| formula | symmetry | case | theory | remark | result | experiment |
|---|---|---|---|---|---|---|
| YSc12In3 | P4/mmm | - | r2SCAN meta-GGA | - | theoretical density 4.18 g/cm³ | - |
| Zn5Mg2STe6 | R3m | - | DFT (PBEsol) | - | lowest q = 0 optical phonon frequency ν_opt (minus sign if imaginary) 19.26 cm⁻¹ | - |
| Y4PdPt5 | C2/m | - | r2SCAN meta-GGA | - | enthalpy of formation -1.23 eV per atom | - |
| BaMgZnS3 | Cmcm | - | r2SCAN shifted to the HSE06 gap | - | n(0) 2.25; high-frequency dielectric constant ε∞ 5.05; index of refraction n for 589 nm light 2.33; birefringence in the long-wavelength limit 0.010; birefringence Δn at 589 nm 0.010; V-number 21 | - |
| AlGeO3 | P-31m | C-on-O substitution | HSE06 hybrid DFT | - | transition level ε(1-/0) measured from the VBM 3.15 eV; transition level ε(1-/0) measured down from the CBM 1.89 eV; transition level ε(2-/1-) measured from the VBM 4.07 eV; transition level ε(2-/1-) measured down from the CBM 0.97 eV | - |
| alpha-quartz silicon(IV) oxide | - | complex of the Si vacancy and interstitial H | r2SCAN meta-GGA | - | Eb for V_Si^0 + H_i^1+ ⇌ (V_Si–H_i)^1+ (positive = bound) 1.86 eV; Eb for V_Si^1- + H_i^1+ ⇌ (V_Si–H_i)^0 (positive = bound) 3.69 eV | - |
| Sr2(NO3)(OH)3 | P-62m | - | r2SCAN meta-GGA | signs depend on the cell's orientation | ionic part of the EO coefficient r11 -0.17 pm/V | - |
| Si (elemental silicon) | Imma | - | r2SCAN meta-GGA | - | calculated Eg^dir 1.06 eV | Si (diamond, Fd-3m): smallest direct gap = 3.4 eV (approximate) |
| PuSi (plutonium monosilicide) | Pnma | (001) slab, outermost layer PuSi, subsurface PuSi | r2SCAN meta-GGA | - | local magnetic moment of the topmost Pu atoms 5.24 μB | - |
| AuAsO2 | P21/m | - | EV93 | - | mean high-frequency relative permittivity 7.295; zero-frequency electronic refractive index (directional average) 2.701 | - |
| MnP-type nickel monosilicide | Pnma | - | BEEF-vdW | - | lattice parameter a 5.189 angstrom; lattice constant b 3.364 angstrom; c 5.638 angstrom | a = 5.18, b = 3.34, c = 5.62 Å (diffraction, on the paper's own axes) |
| Li2VOF4 | Cc | - | r2SCAN+U shifted to the HSE06 gap | - | energy at which direct absorption first reaches 1 per micrometre 3.80 eV; calculated onset–gap separation (E_onset − E_gap) 0.34 eV; energy at which direct absorption first reaches 10 per micrometre 5.95 eV; α_dir(589 nm) 0.00 per μm; maximum theoretical PV efficiency for a 0.5-micrometer-thick absorber (direct absorption only) 0.5 % | - |